Calculated properties

crystal  symmetry  case  theory  remark  result  experiment
C10H8N14Zn  P-1, #2  -  r²SCAN with spin–orbit coupling  -  r2SCAN gap with the coupling 2.76 eV  -
NiAu3  P4/mmm  -1.5% biaxial strain in the (001) plane  PBEsol  -  lowest optical phonon at the zone centre (negative if imaginary) 69.19 cm⁻¹  -
ordered Hg0.5Zn0.5S  P-4m2, #115  -  HSE06 with spin–orbit coupling  -  undoped Seebeck coefficient (a, 900 K) -555 μV/K; undoped Seebeck coefficient (c, 900 K) -548 μV/K  -
AgCuTiS3  P2_1/m, #11  -  HSE06  -  computed band gap 1.0 eV  -
ZrH2Te  R3m, #160  -  r²SCAN shifted to the HSE06 gap  -  refractive index at 589 nm (across c) 3.17; refractive index at 589 nm (along c) 4.04  -
Co7Si  Im-3m, #229  -  r2SCAN  -  net magnetic moment 1.6 μB/atom  -
InIrBr6  C2, #5  -  r²SCAN+rVV10  -  field gradient Vzz (In) 3.13 ×10²¹ V/m²; field gradient's asymmetry (In) 0.22; quadrupole coupling size (In) 58.4 MHz; highest NQR line (In) 9.70 MHz  -
CdSnAsP  Cc, #9  -  r²SCAN with spin–orbit coupling  The undoped crystal's own electrons and holes change the coefficient by 10 μV/K or more up to 10¹⁸ per cm³ at 600 K and up to 10¹⁹ at 900 K, and the second set's often at heavier doping and lower temperature too. Those values, of which some even have their sign reversed, hang on the gap, and on giving electrons and holes the same relaxation time. r2SCAN usually makes a gap too narrow. HSE06 gives these bands a gap of 0.74 eV  undoped Seebeck coefficient (best conducting, 300 K) -418 μV/K; undoped Seebeck coefficient (best conducting, 600 K) -233 μV/K; undoped Seebeck coefficient (best conducting, 900 K) -149 μV/K; undoped Seebeck coefficient (second, 300 K) -530 μV/K; undoped Seebeck coefficient (second, 600 K) -254 μV/K; undoped Seebeck coefficient (second, 900 K) -161 μV/K  -
distrontium stannate (Sr2SnO4)  Cmce, #64  substitutional Al on the Sn site (Al_Sn), in the growth that favours it most  r²SCAN with HSE06 band edges  further charges may be stable  formation energy with Fermi level at valence band top (charge -1) 2.39 eV  -
ordered Sr0.5Ca0.5AuSn  P-3m1, #164  -  OFR2  -  volume 25 Å³/atom  -
gadolinium orthotantalate (GdTaO4)  P2/c, #13  -  r2SCAN  -  net magnetic moment 0.0 μB/atom  GdTaO4 (C2/c): saturation moment per atom 1.147 μB (powder, saturating magnetisation at 2 K and 9 T)
ordered Zr0.25Ti0.75  Pmmn, #59  -  r2SCAN  -  interband ε2 (0.5 eV) 49; interband ε2 (0.75 eV) 55; interband ε2 (1 eV) 50; interband ε2 (1.25 eV) 43; interband ε2 (1.5 eV) 32; interband ε2 (2 eV) 30  -
I4/mcm KN3(112) on P63/mmc WSe2(0001)  -  -  r²SCAN+rVV10  -  work of separation 0.271 J/m²; shortest distance across 3.14 Å; interface dipole -0.110 eV  -
ZrPd6Si4  P-6m2  -  r2SCAN  -  shear modulus 62.0 GPa; Young's modulus 167 GPa; Poisson ratio 0.35; density 8.52 g/cm³; hydrostatic bulk modulus 185 GPa; universal anisotropy index 0.14  -
CuPdF4  P2_1/c, #14  -  r2SCAN  -  net magnetic moment 0.2 μB/atom  -
Zr2Al4C5  R-3m, #166  at 600 K  r2SCAN  metallic, and in good metals electrons carry most of the heat; by r2SCAN, their part is 13 W/(m K) at 300 K; the lattice part leaves out scattering by electrons, so may be too high  lattice thermal conductivity (a) 13 W/(m K); lattice thermal conductivity (b) 13 W/(m K); lattice thermal conductivity (c) 4.5 W/(m K)  -
DyPt4In4  P63/mmc  -  r2SCAN  -  wavelength (dip in reflectance) 400 nm; reflectance (dip in reflectance) 40 %  -
Bi14O16(SeO4)5  C2, #5  substitutional F on the O site (F_O), site 4c at 0.23 0.22 0.31  DD-RSH-CAM  -  transition level above valence band (+1/-1) 2.72 eV; transition level below conduction band (+1/-1) 2.03 eV  -
MgZrZn  P4/nmm, #129  +1.2% biaxial strain in the (001) plane  r2SCAN  -  volume 20 Å³/atom  -
beta-zirconium nitride iodide  -  -  r²SCAN shifted to the HSE06 gap with spin–orbit coupling  -  refractive index at long wavelengths 2.62; electronic permittivity 6.84; refractive index at 589 nm 2.80; birefringence at long wavelengths 0.018; birefringence at 589 nm 0.025; onset of direct absorption at 1 per μm 2.55 eV  -
Hf2Ti4C3P3  C2/c, #15  -  r2SCAN  -  computed band gap with spin-orbit coupling 0.00 eV  -
CaMgGe2O6  C2/c  -  r2SCAN  -  mean phonon frequency (Ca) 249 cm-1; mean phonon frequency (Mg) 281 cm-1; mean phonon frequency (Ge) 294 cm-1; mean phonon frequency (O) 468 cm-1  -
amorphous C72H28 at 2.498 g/cm³  -  -  r²SCAN+rVV10  a learned potential made the glass; the glass is under strong stress; this method failed its lab check; its conductivities tend to be low  Allen-Feldman thermal conductivity (100 K) 0.424 W/(m K); Allen-Feldman thermal conductivity (150 K) 0.779 W/(m K); Allen-Feldman thermal conductivity (200 K) 1.13 W/(m K); Allen-Feldman thermal conductivity (250 K) 1.45 W/(m K); Allen-Feldman thermal conductivity (400 K) 2.16 W/(m K); Allen-Feldman thermal conductivity (500 K) 2.45 W/(m K)  -
CrFe14Zn  Cmmm, #65  -  r2SCAN  -  mean Bader basin volume (Cr) 11.4 Å³; mean Bader basin volume (Fe) 11.9 Å³; mean Bader basin volume (Zn) 12.1 Å³  -
Swarts reagent (SbF3)  Cmcm, #63  -  DD-RSH-CAM+SOC  -  computed band gap 6.8 eV  SbF3 (Ama2): optical gap 4.3 eV (UV-vis-NIR absorption edge)
Gd3ONSe2  C2/m, #12  at 300 K  r2SCAN  -  median free path (heat carriers) 31 nm; median speed (heat carriers) 2.1 km/s; median lifetime (heat carriers) 15 ps  -
film of W(110) on Zr-terminated CaZrO3(010) (orthorhombic perovskite structure)  -  -  r²SCAN+rVV10  -  spacing 2.12 Å  -
disodium tetraselenide (NaSe2)  I-42d, #122  -  r²SCAN+rVV10  -  gap slope with pressure -21.9 meV/GPa; computed gap slope with log volume 0.50 eV; computed least direct gap slope with log volume 0.43 eV; hydrostatic bulk modulus 23.0 GPa  -
Zr9Mo4Si  P6_3/mmc, #194  -  r2SCAN  -  colour CIELAB (L*) 82; colour CIELAB (a*) -1; colour CIELAB (b*) 2; colour CIELAB (C*) 2  -
YHf3  Pm-3m, #221  (100)-oriented surface  r2SCAN  -  surface energy 1.3 J/m2  -
MnCo2ZnN  P4/mmm  -  r2SCAN  -  unscreened plasma energy of free electrons 3.83 eV; least unscreened plasma energy over polarisations 3.16 eV; lowest plasmon 7.58 eV; sunlight absorbed by an opaque piece 50 %; daylight through a 10 nm film 33 %; width of hyperbolic range 0.00 eV  -
CaCu2SnS4  I-42m, #121  -  r²SCAN shifted to the HSE06 gap  -  computed onset above band gap 0.05 eV; onset of direct absorption at 10 per μm 2.69 eV; direct absorption at 589 nm 3.5 per μm; efficiency of an ideal solar cell 0.5 μm thick by direct absorption 23.8 %  -